Task: estimate the GLLB-SC result for Hg3(SO4)S2 (space group R3m).
Answer: computed GLLB-SC band gap 4.54 eV

Q: What does GW (G0W0@PBE) give for CdZnTe2 (space group P-4m2) (+2.4% biaxial strain in the (110) plane)?
A: The computed VBM–CBM gap is 1.45 eV.

Task: estimate the r²SCAN result for PdBe (space group P213).
Answer: cell volume per atom 11.5 A^3/atom
Measurements on PdBe (Pm-3m) find a volume of 11.13 Å³/atom (diffraction).

Task: estimate the r²SCAN result for monoclinic La₂Fe₂Si₂C (space group No. 12).
Answer: density ρ 5.92 g/cm^3, ΔE vs. competing phases -18 meV per atom, E_coh 5.39 eV atom⁻¹ and density of states at the Fermi energy 0.23 per eV per atom

Q: What does r2SCAN+U give for LiMn2F6 (space group P1)?
A: The density ρ is 3.51 g/cm^3 and the ΔE vs. competing phases is 29 meV per atom.

Q: What does PBE give for trigonal strontium disilicide (space group No. 164)?
A: The cell volume per atom is 23.7 A^3/atom.
Experiment gives SrSi2 (P4132) a volume of 23.26 Å³/atom (diffraction).

Task: estimate the PBE result for the (110) surface of ScVAl2 (space group Pmmm) (9.1 Å film).
Answer: vacuum work function 4.00 eV

Task: estimate the PET-MAD-S 1.6 (machine-learned potential) result for zinc-blende ZnS.
Answer: cell volume per atom 19.6 A^3/atom
As measured, ZnS (F-43m) has a volume of 19.78 Å³/atom (diffraction).

Q: What does r²SCAN give for cubic potassium bismuth sulfide (space group No. 227)?
A: The magnetic moment is 0.00 μB/atom.

Task: estimate the r2SCAN+rVV10 result for triclinic Cu₂(OH)Cl₃ (space group No. 2).
Answer: density ρ 3.58 g/cm^3, ΔE vs. competing phases 13 meV per atom and E_coh 3.34 eV atom⁻¹

Task: estimate the the Bethe-Salpeter equation (on r2SCAN's bands) result for trigonal PtBrF (space group No. 156).
Answer: BSE binding energy of the lowest singlet exciton 1.012 eV, energy separation from S1 to the first bright excitonic state 471 meV, total oscillator strength of the lowest bright exciton 0.14 per nm³, lowest bright exciton oscillator strength for optimally polarised light 0.2 per nm³ and E(S1) − E(T1) 340.7 meV

Q: What does r²SCAN give for hexagonal Ba₃Nb₆Si₄O₂₆ (space group No. 189)?
A: The magnetic moment is 0.00 μB/atom.